DFT results

hybrid DFT (HSE06) gives CaCu<sub>2</sub>ScSi<sub>2</sub> (P-3m1, trigonal) a volume of 17.8 Å³/atom.
DFT-PBEsol gives Nb4ReMo (Cmmm) (at 3 GPa) a volume of 16.3 Å³/atom.
DFT (LDA) predicts that AgCdLaSb<sub>2</sub> (P3m1, trigonal) has a volume of 27.0 Å³/atom.
In experiments on Cu6P5Sr2 (I4/mmm), the volume is 16.06 Å³/atom (293 K, diffraction). DFT (r2SCAN) predicts that Cu<sub>6</sub>P<sub>5</sub>Sr<sub>2</sub> (I4/mmm, tetragonal) has a volume of 15.8 Å³/atom.
When LaNiO3 (R-3c) is measured, the volume is 11.30 Å³/atom (diffraction). DFT-PBEsol gives LaNiO<sub>3</sub> (Pm-3m, cubic) a volume of 10.8 Å³/atom.
In experiments on As4Sr3 (Fdd2), the volume is 28.30 Å³/atom (diffraction). r²SCAN+rVV10 gives As<sub>4</sub>Sr<sub>3</sub> (Fdd2, orthorhombic) a volume of 28.3 Å³/atom.
hybrid DFT (HSE06) predicts that Na2Cd3SnO6 (P3112) has a volume of 12.7 Å³/atom.
Experimentally, unstrained CdCN2 (R-3m) has a volume of 13.10 Å³/atom (diffraction). hybrid DFT (HSE06) predicts that CdCN2 (R-3m) (-1.6% biaxial strain in the (0001) plane) has a volume of 13.1 Å³/atom.
PET-OMAD-S (machine-learned potential) predicts that Be<sub>2</sub>Hg<sub>3</sub>Te<sub>5</sub> (R-3m, rhombohedral) has a volume of 23.6 Å³/atom.
DFT (r2SCAN) gives Fe<sub>3</sub>Ge<sub>3</sub>Hf<sub>2</sub>Ru<sub>3</sub>Ti (Imm2, orthorhombic) a volume of 13.7 Å³/atom.
DFT (r2SCAN) gives Sn3W(PO4)6 (R3) a volume of 13.8 Å³/atom.
DFT (r2SCAN) predicts that quaternary Heusler CoCrFeGa (F-43m, cubic) (remark: doubtful: the cells may be in different spin or electronic states, so their differences needn't come from the stated change) has a volume of 12.6 Å³/atom.
r²SCAN+U gives NiTeF6 (R-3) a volume of 14.0 Å³/atom.
DFT (r2SCAN) gives Hf<sub>3</sub>N<sub>4</sub>Zr<sub>2</sub> (C2/m, monoclinic) a volume of 13.1 Å³/atom.
HSE03 gives Cu<sub>2</sub>Ti<sub>3</sub> (I4/mmm, tetragonal) (pressurized to 2 GPa) a volume of 14.7 Å³/atom.
r²SCAN+rVV10 predicts that Cl<sub>6</sub>LiRbTe (P312, trigonal) has a volume of 30.1 Å³/atom.